Computed values

r²SCAN gives Tm2CuB4O10 in P21/c an isochoric heat capacity (50 K) of 27 J/(mol K), an isochoric heat capacity (100 K) of 80 J/(mol K), an isochoric heat capacity (200 K) of 175 J/(mol K), an isochoric heat capacity (298 K) of 248 J/(mol K), an isochoric heat capacity (600 K) of 357 J/(mol K) and an isochoric heat capacity (1000 K) of 396 J/(mol K).
r²SCAN gives Ca6MgSr2 in P-6m2, no. 187 an energy above hull of 89 meV/atom, a cohesive energy of 1.91 eV/atom, a states at Fermi level of 0.81 per eV per atom, an unenhanced Sommerfeld coefficient of 17.19 mJ/(mol K²) and a density of 1.84 g/cm³.
r²SCAN gives Ni3S2 in R32 an energy above hull of 0.0 meV/atom, a cohesive energy of 4.41 eV/atom, a states at Fermi level of 0.40 per eV per atom, an unenhanced Sommerfeld coefficient of 4.75 mJ/(mol K²) and a density of 6.07 g/cm³. When it is measured, the cohesive energy is 4.3 eV per atom, the Sommerfeld coefficient is 8.1 mJ/(mol K²) (at low temperatures, by heat-pulse calorimetry) and the density is 5.82 g/cm³ (heazlewoodite, measured specific gravity, natural mineral).
PBEsol+DMFT predicts that Co2Mn13 in C2/m, no. 12 has an electronic heat capacity coefficient γ of 103.30 mJ/(mol K²).
r²SCAN+rVV10, harmonic predicts that Rb3SbSe4 in Pnma has a ratio of the lowest phonon gap's upper edge to its lower (1 if there is no gap) by r2SCAN of 1.67, a zero-point energy by r2SCAN of 18.9 meV per atom and a vibrational entropy at 298 K by r2SCAN of 386.4 J/(mol K).
PBEsol+DMFT gives AgCoZr4 in P4/mmm, no. 123 an electronic heat capacity coefficient γ of 19.368 mJ/(mol K²).
r²SCAN gives La5Rh2Sb in I4/mcm, no. 140 an energy above hull of 34 meV/atom, a cohesive energy of 4.96 eV/atom, a states at Fermi level of 0.72 per eV per atom, an unenhanced Sommerfeld coefficient of 13.60 mJ/(mol K²), a density of 7.32 g/cm³ and a formation energy with spin-orbit coupling of -0.825 eV/atom.
r²SCAN+U predicts that perovskite O3SmTi has a vibrational entropy (50 K) of 6.5 J/(mol K), a vibrational entropy (100 K) of 24.0 J/(mol K), a vibrational entropy (200 K) of 65.0 J/(mol K), a vibrational entropy (298 K) of 101.0 J/(mol K), a vibrational entropy (600 K) of 178.0 J/(mol K) and a vibrational entropy (1000 K) of 239.5 J/(mol K).
PBEsol+DMFT predicts that TiCu3 in Pm-3m has an electronic heat capacity coefficient γ of 24.460 mJ/(mol K²).
PBEsol+DMFT gives Zr2VCN in C2 an electronic heat capacity coefficient γ of 5.935 mJ/(mol K²).
PBEsol+DMFT gives the MoTi2 (001) surface in I4/mmm, no. 139 (4.7 Å thick film) an electronic heat capacity coefficient γ of 12.756 mJ/(mol K²).
r²SCAN+rVV10 predicts that ordered NiSe0.5S1.5 in P-3m1, no. 164 has an energy above hull of 85 meV/atom, a cohesive energy of 3.97 eV/atom, a states at Fermi level of 0.41 per eV per atom, an unenhanced Sommerfeld coefficient of 2.91 mJ/(mol K²) and a density of 5.00 g/cm³.
PBEsol+DMFT gives GeNi in P213, no. 198 an electronic heat capacity coefficient γ of 1.168 mJ/(mol K²).
r²SCAN, harmonic gives BaN2Ti in P4/nmm, no. 129 a ratio of the lowest phonon gap's upper edge to its lower (1 if there is no gap) by r2SCAN of 1.08, a zero-point energy by r2SCAN of 60.6 meV per atom and a vibrational entropy at 298 K by r2SCAN of 90.8 J/(mol K).
r²SCAN predicts that GeIn2Sr in P4/mmm, no. 123 has an energy above hull of 190 meV/atom, a cohesive energy of 2.92 eV/atom, a states at Fermi level of 0.45 per eV per atom, an unenhanced Sommerfeld coefficient of 4.24 mJ/(mol K²) and a density of 6.21 g/cm³.
r²SCAN gives Fe2Ge in P-62m an energy above hull of 107 meV/atom, a cohesive energy of 4.36 eV/atom, a states at Fermi level of 0.40 per eV per atom, an unenhanced Sommerfeld coefficient of 2.82 mJ/(mol K²) and a density of 8.17 g/cm³.